compound  space group  case  functional  remark  volume [Å³/atom]  experimental value
VSc₂AsO₈  I4̄, no. 82  +2% uniaxial strain along [001]  DFT (PBEsol)  -  10.4  -
CH₆CdCl₃N₃  Pnma, no. 62  -  r2SCAN+rVV10  -  14.6  -
Y2Pt2Sn  P4/mbm  -  DFT (PBEsol)  -  21.3  -
TcRbCsI₆  P312, no. 149  -  r2SCAN+rVV10  -  50.4  -
bcc W  -  -  optB88-vdW  -  16.1  volume = 15.85 Å³/atom (diffraction)
GaIn₅As₄Sb₂  Pmm2, no. 25  -  DFT (PBEsol)  -  29.3  -
IrRbCs₂F₆  I4/m, no. 87  -  PET-OMat-S (machine-learned potential)  -  21.1  -
ZrNbN2  P4/nmm  -  r2SCAN meta-GGA  -  11.4  -
IrNaTe₂  P6₃/mmc, no. 194  -0.75% biaxial strain in the (0001) plane  PBE0  -  25.7  -
PuPbAg₂Cl₈  P1̄, no. 2  -  r2SCAN+rVV10  -  27.2  -
TaCrSrBaO₆  F4̄3m, no. 216  -  TM  not the ground state  12.7  -
AgZr₂Sc₃  P4/mmm, no. 123  -  r2SCAN meta-GGA  -  22.5  -